Computed values

At the PET-MAD-S 1.6 (machine-learned potential) level, Mg5Ag6Pb [Immm] shows a bulk modulus of 66 GPa.
According to r2SCAN+rVV10, KNaSb2Se4 [P2/c] has a bulk modulus of 22 GPa.
According to DFT-LDA, NaCuHgSiS4 [I-4] has a bulk modulus of 72 GPa.
At the r2SCAN meta-GGA level, Sc5AsS5 [C2/m] shows a bulk modulus of 86 GPa.
According to DFT (PBEsol), Ru2CuAl6 [C2/m] (C2/m order) has a bulk modulus of 116 GPa.
According to r2SCAN+rVV10, Na2SnBi [P4/mmm] has a bulk modulus of 34 GPa.
According to r2SCAN meta-GGA, ScRh3C [Pm-3m] has a bulk modulus of 232 GPa.
According to r2SCAN meta-GGA, Zr6MnBi2 [P-62m] has a bulk modulus of 99 GPa.
According to r2SCAN meta-GGA, IrAl4Ge [I41/amd] has a bulk modulus of 110 GPa.
At the r2SCAN+rVV10 level, germanium telluride [R-3m] shows a bulk modulus of 28 GPa. In the lab, GeTe (R3m) shows a bulk modulus of 36.7 GPa (resonant ultrasound spectroscopy at room temperature).
At the r2SCAN+rVV10 level, silver astatide [F-43m] shows a bulk modulus of 30 GPa.
At the r2SCAN meta-GGA level, Ba2PtTiO6 [Fm-3m] shows a bulk modulus of 180 GPa.
At the r2SCAN+rVV10 level, Sr3InAs3 [Pnma] shows a bulk modulus of 42 GPa.
According to r2SCAN meta-GGA, NiSi3P4 [Pmc21] has a bulk modulus of 116 GPa.
According to r2SCAN meta-GGA, C14 TiFe2 has a bulk modulus of 146 GPa. Measurements on TiFe2 (P63/mmc) find a bulk modulus of 193 GPa (powder, energy-dispersive XRD in diamond anvil cell).
According to PET-MAD-S 1.6 (machine-learned potential), ordered Hf1.5Zr1.5In4 [Amm2] has a bulk modulus of 81 GPa.
According to r2SCAN meta-GGA, BaMg3Si2 [C2/m] has a bulk modulus of 47 GPa.
According to rev-vdW-DF2, HgSiS [P3m1] has a bulk modulus of 24 GPa.
At the r2SCAN meta-GGA level, LaY2Pd4Ga2 [C2/m] shows a bulk modulus of 96 GPa.
At the HSEsol+SOC level, BeGePAs [Cc] shows a bulk modulus of 89 GPa.
At the r2SCAN meta-GGA level, MgNbPt6 [P4/mmm] shows a bulk modulus of 234 GPa.
According to r2SCAN+U, AgNiFeF6 [P-31c] has a bulk modulus of 56 GPa.
According to r2SCAN meta-GGA, cesium scandium molybdate [P-3m1] has a bulk modulus of 30 GPa.
At the MACE-MPA-0 (machine-learned potential) level, K2ZnCoH6 [P-3m1] shows a bulk modulus of 28 GPa.